hcp hafnium / PBEsol / density 13.72 g/cm³ / mean distance to the nearest neighbour 3.094 Å / lattice constant a 3.159 Å / lattice constant c 4.998 Å / mean distance from the Hf site to its 12 nearest neighbours 3.126 Å [lab value: density = 13.1 g/cm³ (hex), a = 3.188, c = 5.042 Å (hexagonal, 293 K)]
CsSb2S4 (P-1) / PBE / lattice constant a 6.726 Å / lattice constant b 7.068 Å / lattice constant c 9.807 Å [lab value: a = 6.367 Å (experimental cell quoted from ICSD, on the paper's own axes)]
tetragonal Mg2Rb3Br4F7 (I4/mmm, #139) / r²SCAN+rVV10 / theoretical least direct gap 1.88 eV
cubic PdFe3N (Pm-3m, #221) / r²SCAN / density 8.41 g/cm³ / energy above competing phases -34 meV/atom / cohesive energy 4.73 eV/atom / states at Fermi level 0.66 per eV per atom
cubic CuAgRb2F6 (Fm-3m, #225) / HSE06 / largest atomic moment 1.24 μB / magnetisation 0.00 T / lead of parallel spins over the best other order -16 meV per magnetic atom
tetragonal ordered Ge0.25Si0.75 (P-4m2, #115), (001) biaxial strain, ε = -1.6% / Tersoff (force field) / volume 20.3 Å³ per atom
tetragonal GaCuCl4 (P-42c, #112) / HSE06 / formation energy -1.09 eV per atom
CaF2-type platinum dialuminide / PBEsol / resistivity at 300 K 6.8 μΩ cm
rhombohedral PdIrRh2 (0001) surface (R-3m, #166) / PET-MAD, on a structure that it relaxed and DFT didn't / adsorption energy of O by a learned potential, which relaxed the structure 1.46 eV / adsorption energy of OH by a learned potential, which relaxed the structure 0.53 eV / adsorption energy of O less that of OH by a learned potential, which relaxed the structure 0.94 eV
NbSbS2 (P63/mmc) / vdW-DF-cx / density 5.65 g/cm³ / energy above competing phases 11 meV/atom / states at Fermi level 0.21 per eV per atom
rhombohedral NbTiN2 (R3m, #160) / r²SCAN / formation energy -1.56 eV per atom
tetragonal SrSiAs2 (I-42d, #122) / r²SCAN / net magnetic moment 0.00 μB per atom
T′-neodymium cuprate (I4/mmm, #139) / PBE / volume 14.0 Å³ per atom [lab value: volume = 13.53 Å³/atom (diffraction)]
hexagonal CuZr5Sb3 (P63/mcm, #193) / PBEsol, at 300 K with vibrations / volume at 300 K with vibrations by PBEsol 20.33 Å³ per atom
SrCu2Ga (R-3m) / PBEsol / formation energy -0.25 eV per atom
monoclinic W2NbTaC2N2 (Pm, #6), superlattice period 2 + 2 / r²SCAN / volume 10.7 Å³ per atom